| formula | symmetry | case | observed | method | remark | result |
|---|---|---|---|---|---|---|
| Al1 Mo2 Sc1 | P4mm, tetragonal | - | - | r2SCAN meta-GGA | - | maximum ρλ over the transport axes 55.3 ×10⁻¹⁶ Ω m² |
| LaSiBO5 | P31 | electrons | - | r2SCAN + SOC | The electrons are so heavy that they may hop rather than move in bands, which the calculation assumes | Seebeck coefficient α for a doping density of 1e+18/cm³ at 300 K -856 μV K⁻¹; Seebeck coefficient α for a doping density of 1e+19/cm³ at 300 K -657 μV K⁻¹; Seebeck coefficient α for a doping density of 1e+20/cm³ at 300 K -459 μV K⁻¹; Seebeck coefficient α for a doping density of 1e+21/cm³ at 300 K -261 μV K⁻¹ |
| NaSi2O4(OH)·H2O | Fdd2, orthorhombic | - | - | r2SCAN meta-GGA | - | wavenumber of the highest-lying longitudinal polar phonon 3675 1/cm |
| B6 Ca4 O13 | I-43m, cubic | - | - | a hybrid's calculation of manganese's light (HSE06 ΔSCF on r2SCAN+U's structure, scaled to measurement) | - | photon energy of Mn(II) emission 2.4 eV |
| CuCd3Br8 | C2/m | - | - | r2SCAN+rVV10 shifted to the HSE06 gap | - | refractive index in the long-wavelength limit 2.04; high-frequency dielectric constant ε∞ 4.14; refractive index at 589 nm 2.25; long-wavelength refractive-index anisotropy 0.156; birefringence Δn at 589 nm 0.235; direct absorption onset at α = 1 μm⁻¹ 2.17 eV |
| Pb3 S2 Se1 | P-3m1, trigonal | - | - | r2SCAN meta-GGA | - | minimum optical phonon frequency ω_min at the Γ point (imaginary modes negative) 32.23 1/cm |
| H-terminated diamond (100) with a Ni3Sn4 overlayer | - | - | - | r2SCAN meta-GGA | - | interfacial energy γ 0.69 J/m^2 |
| Ba1 N2 Zr1 | P4/nmm, tetragonal | - | smallest direct gap 1.99 eV (298 K, diffuse reflectance) | r2SCAN meta-GGA | - | computed direct gap Eg^dir 1.47 eV |
| LaSb5O12 | R-3m | - | - | r2SCAN meta-GGA | - | root-mean-square displacement of La along one axis at 298 K 0.075 Å; root-mean-square displacement of Sb along one axis at 298 K 0.065 Å; root-mean-square displacement of O along one axis at 298 K 0.088 Å |
| Ge2 S1 Se1 | P21/m, monoclinic | missing Ge atom (v(Ge)), site 2e at 0.11 0.25 0.37, in the growth that favours it most | - | r2SCAN+rVV10 with HSE06 band edges | - | formation energy for EF in the middle of the band gap 0.29 eV |
| Li6CrO5Br | I-4m2 | - | - | HSE06 hybrid DFT | - | computed direct gap Eg^dir 2.46 eV |
| Mo5 Ta1 | Cmmm, orthorhombic | - | - | r2SCAN meta-GGA | - | Ta 5d orbital occupancy per atom 3.9; barycentre of the filled part of the Ta 5d band referenced to the Fermi energy -2.54 eV; Mo 4d orbital occupancy per atom 5.2; barycentre of the filled part of the Mo 4d band referenced to the Fermi energy -2.71 eV |